Computed values

According to r²SCAN+U, BaMnNpO5 (C2/c) has a volume of 16.7 Å³ per atom.

According to r2SCAN, orthorhombic Ag2PdAl (Pmma, No. 51) has a volume of 15.8 Å³ per atom.

According to r²SCAN+U, rhombohedral CrVO3 (R3c, No. 161) has a volume of 9.9 Å³ per atom.

At the HSEsol level, YZrIr2Al (I-4m2) shows a volume of 19.4 Å³ per atom.

At the r2SCAN level, orthorhombic LaNiAg (Cmcm, No. 63) shows a volume of 21.2 Å³ per atom.

At the r²SCAN+U level, orthorhombic K2CoO3 (Cmcm, No. 63) shows a volume of 18.0 Å³ per atom.

At the r²SCAN+SOC level, tetragonal NbRhPtCu (I-4m2, No. 119) shows a volume of 14.5 Å³ per atom.

At the PET-OMAD-S+D3(BJ) (machine-learned potential) level, triclinic PBr2 (P-1, No. 2) shows a volume of 26.8 Å³ per atom.

At the BEEF-vdW level, RhCu2Al4 (Cmmm) shows a volume of 14.7 Å³ per atom.

Experiment gives unstrained P (Cmce) a volume of 19.03 Å³/atom (293 K, diffraction). At the rev-vdW-DF2 level, rhombohedral P (under uniaxial strain of -1% in the [1-100] direction) shows a volume of 16.1 Å³ per atom.

At the r2SCAN level, tetragonal HfCo4Al8 (I4/mmm, No. 139) shows a volume of 13.4 Å³ per atom.

According to r2SCAN, monoclinic FeSiB (C2/m, No. 12) has a volume of 10.0 Å³ per atom.